Simulation summary

We ran r2SCAN meta-GGA on Ba2MgIn2 [C2/m, No. 12] and found that its bulk modulus is 26 GPa. When MgBi2 [I4/mmm] is calculated with r²SCAN+rVV10, the quadrupole coupling size (Bi) is 307 MHz and the highest NQR line (Bi) is 51.2 MHz. When Ta4C3N [Pm-3m, No. 221] is calculated with r2SCAN meta-GGA, the bulk modulus is 344 GPa. When barium hexafluoroplatinate [R-3, No. 148] is calculated with r²SCAN shifted to the HSE06 gap, the refractive index at long wavelengths is 1.67, the electronic permittivity is 2.80, the refractive index at 589 nm is 1.69, the birefringence at long wavelengths is 0.053, the birefringence at 589 nm is 0.056 and the Abbe number is 51. When TaW2Ti4Cr2 [C2/m] is calculated with DFT (PBEsol), the density of states within about 0.2 eV of the Fermi level is 1.291 states/eV per atom, the shear modulus (Hill average) is 53.34 GPa, the Young's modulus (Hill average) is 146.0 GPa, the Poisson's ratio (Hill average) is 0.368, the longitudinal speed of sound in a polycrystal is 4.973 km/s and the transverse speed of sound in a polycrystal is 2.270 km/s. When CdGa4As4Se [R3m] is calculated with r2SCAN meta-GGA, the computed band gap is 0.75 eV. We ran DFT-LDA on HgCd3STe3 [R3m, No. 160] and found that its volume is 31.2 Å³/atom. When Fm-3m Mg2Sn(111) on Fm-3m Rb2PbCl6(111) is calculated with r²SCAN+rVV10 with HSE06 band edges, the valence offset (film less substrate) is 2.65 eV and the conduction offset (film less substrate) is 0.414 eV. We ran r2SCAN meta-GGA on WNiRh2 [I4/mmm, No. 139] and found that its states at Fermi level with spin-orbit coupling is 0.82 per eV per atom and its cohesive energy with spin-orbit coupling is 5.85 eV/atom. When La6Ir3As [P21/m, No. 11] is calculated with r2SCAN meta-GGA, the field gradient Vzz (As) is 3.53 ×10²¹ V/m², the field gradient's asymmetry (As) is 0.31, the quadrupole coupling size (As) is 26.5 MHz and the highest NQR line (As) is 13.5 MHz. When Ba2V3O8(OH) [P21/m, No. 11] is calculated with r²SCAN+U, the bulk over shear modulus is 2.07, the longitudinal sound speed is 5.40 km/s, the transverse sound speed is 2.93 km/s, the mean sound speed is 3.27 km/s, the Debye temperature is 406 K and the minimum lattice thermal conductivity is 1.1 W/(m K). When dichromium carbide [R-3m, No. 166] is calculated with r2SCAN meta-GGA, the mean Bader charge (Cr) is 0.82 e and the mean Bader charge (C) is -1.63 e. When Na2ReO3 [P63/mcm, No. 193] is calculated with r2SCAN meta-GGA, the volume is 13.5 Å³/atom. We ran r2SCAN meta-GGA on Ni3RhSe4 [P-43m, No. 215] and found that its plasma frequency is 2.63 eV, its rms Fermi velocity is 2.66 ×10⁵ m/s and its resistivity times mean free path is 21.4 ×10⁻¹⁶ Ω m². We ran r²SCAN+rVV10 on Ba2NiAuAs2 [P-6m2, No. 187] and found that its mean interband ε2 from 800 to 2500 nm is 12. We ran PET-MAD-S 1.6 (machine-learned potential) on rock salt tin telluride [Fm-3m, No. 225] and found that its volume is 32.6 Å³/atom. In experiments on SnTe (Fm-3m), the volume is 31.55 Å³/atom (diffraction). When La6As5F [C2/m, No. 12] is calculated with r²SCAN+rVV10, the shear modulus is 38.5 GPa, the Young's modulus is 96.6 GPa, the Poisson ratio is 0.26, the density is 6.09 g/cm³, the hydrostatic bulk modulus is 66.1 GPa and the universal anisotropy index is 0.75. We ran r2SCAN meta-GGA on MgYInCu [F-43m] and found that its density is 5.746 g/cm³, its mean distance to the nearest neighbour is 3.013 Å, its lattice constant a is 6.959 Å and its mean distance from the In site to its 8 nearest neighbours is 3.013 Å. We ran r²SCAN with hybrid band edges on the 4H-SiC–a-Si0.7Zr0.3O2 interface (remark: a learned potential made the glass; this method failed a lab check: barrier for electrons) and found that its electron barrier is 1.95 eV. When Na3Mn2NpSe6 [C2/m, No. 12] is calculated with r2SCAN meta-GGA, the largest spin moment within a sphere is 4.22 μB. When Mn3B4 [Immm] (at 4 GPa) is calculated with r2SCAN meta-GGA, the lattice constant a is 2.931 Å, the lattice constant b is 2.986 Å, the lattice constant c is 12.82 Å, the density is 6.159 g/cm³, the mean distance to the nearest neighbour is 1.926 Å and the shortest distance from Mn to its first shell of neighbours is 2.152 Å. In experiments on Mn3B4 (Immm), a = 2.96, b = 3.032, c = 12.86 Å (diffraction, on the paper's own axes). In experiments on Mn3B4 (Ta3B4 type, Immm) at ambient pressure, the density is 5.99 g/cm³ (X-ray density, X-ray diffraction). When Sr5CaAl2O8F2 [Fmm2, No. 42] is calculated with r2SCAN meta-GGA (remark: signs depend on the cell's orientation), the second-harmonic coefficient (d33) is 0.12 pm/V, the second-harmonic coefficient (d32) is -0.09 pm/V and the second-harmonic coefficient (d31) is -0.01 pm/V. We ran r2SCAN meta-GGA on CrMnAs [P4/nmm, No. 129] and found that its largest spin moment within a sphere is 4.00 μB. Experiment gives it an ordered moment of 3.14 μB (Cu2Sb type, for Mn, M(II) site, mainly Mn). We ran r2SCAN meta-GGA on Ba4SrAu3 [Cc, No. 9] and found that its field gradient Vzz (Sr) is 4.20 ×10²¹ V/m², its field gradient's asymmetry (Sr) is 0.95, its quadrupole coupling size (Sr) is 31.0 MHz and its highest NQR line (Sr) is 4.77 MHz.